Computed values

compound	symmetry	system	functional	remark	result	experiment
MgBa2AsP	Cmc21, #36	-	r2SCAN	-	volume 31.7 Å³/atom	-
InAu2Zr3	P4/mmm, #123	tungsten incorporated on the zirconium sublattice (next to 4 Au, 4 In and 4 Zr), sublattice concentration 1/12	PBEsol	doubtful	substitution energy 2.18 eV	-
ordered Mg0.5Zn1.5Hf	P4/mmm, #123	-	r2SCAN	-	colour CIELAB (L*) 76; colour CIELAB (a*) 1; colour CIELAB (b*) 2; colour CIELAB (C*) 2	-
P4/nmm NaMgAs(001) with a P-6m2 MoP(10-10) overlayer	-	-	r2SCAN+rVV10	this method failed a lab check: work of separation	work of separation 0.69 J/m²	-
LiBa3Zn4ScSi4TeO20	C2	-	r2SCAN	-	energy of formation -2.64 eV/atom	-
Ca4MgTe2S3	Imm2	-	HSE06	-	highest zone-centre vibration of the computed cell 312.6 cm⁻¹	-
Y2O3	Pbca	-	r2SCAN	-	electron density of states mass 2.9 m_e; effective density of conduction states at 300 K 1.2e+20 per cm³; distance to the next conduction band 0.00 eV; hole mass 4.0 m_e; hole density of states mass 8.0 m_e; effective density of valence states at 300 K 5.7e+20 per cm³	-
layered MnLi2O3	C2/m, #12	evaluated at temperature T = 600 K	r2SCAN+U	-	lattice thermal conductivity 4.7 W/(m K); isotopically pure lattice thermal conductivity 4.7 W/(m K); lattice thermal conductivity in 100 nm grains 4.1 W/(m K); lattice thermal diffusivity 1.0 mm²/s; isochoric heat capacity 4.60 MJ/(m³ K); heat capacity weighted anharmonic linewidth percent of frequency 7.0	-
Al2Th2Se	R-3m, #166	-	r2SCAN+rVV10	-	interband ε2 (3 eV) 9.9; interband ε2 (5 eV) 11	-
PdTe4	P2/m, #10	-	r2SCAN+rVV10	-	density 7.37 g/cm³; energy above competing phases 28 meV/atom; cohesive energy 3.07 eV/atom; states at Fermi level 0.37 per eV per atom	-
CoBa2O3	Immm, #71	-	r2SCAN	doubtful: two programs disagree under PBEsol	lattice constant c 12.98 Å	-
BaTm2S4	Pnma	at 600 K	r2SCAN+rVV10	-	frequency below which heat is carried (50%) 43 cm-1; frequency below which heat is carried (90%) 105 cm-1	-
Th2NBiO	I-4m2	(100) surface, 8.1 Å film	MACE-MPA-0 (machine-learned potential)	-	surface energy 1.05 J/m2	-
BiSn4In15	P4/mmm, #123	-	r2SCAN	-	energy of formation 0.06 eV/atom	-
C2H4AgN5O5	Cc, #9	-	r2SCAN+rVV10	-	energy of formation -0.37 eV/atom	-
Co2Y2Si	C2/c, #15	-	r2SCAN	-	mean field temperature 434 K; magnon bandwidth 668 meV	-
Cu2Pd7	C2/m, #12	-	r2SCAN	-	mean Bader basin volume (Pd) 15.1 Å³; mean Bader basin volume (Cu) 11.2 Å³	-
CdCl2-type CoCl2	R-3m, #166	-	BEEF-vdW, with its ensemble's spread	-	energy of formation -0.74 eV/atom	formation enthalpy = -313 kJ/mol (298 K, assessed thermochemical data)
Ag2SiTe3	C2/c, #15	-	AK13	-	mean electron mass 0.13 m_e	-
BeHgCsF6	C2, #5	-	r2SCAN shifted to the HSE06 gap	-	refractive index at long wavelengths 1.64; electronic permittivity 2.70; birefringence at long wavelengths 0.127; birefringence at 589 nm 0.547; onset of direct absorption at 1 per μm 2.06 eV	-
CoFe3P2	Pmc21, #26	-	r2SCAN	-	net moment 0.85 μB/atom	-
Pnma Sr2Sn(100) with a R-3m HgIn(01-12) overlayer	-	-	r2SCAN+rVV10	this method failed a lab check: work of separation	work of separation 1.29 J/m²	-
La3O2N	Fddd, #70	-	r2SCAN	-	interband ε2 (3 eV) 1.3; interband ε2 (5 eV) 2.2	-
AlCrTaO6	P42nm	-	r2SCAN	-	energy of formation -2.81 eV/atom	-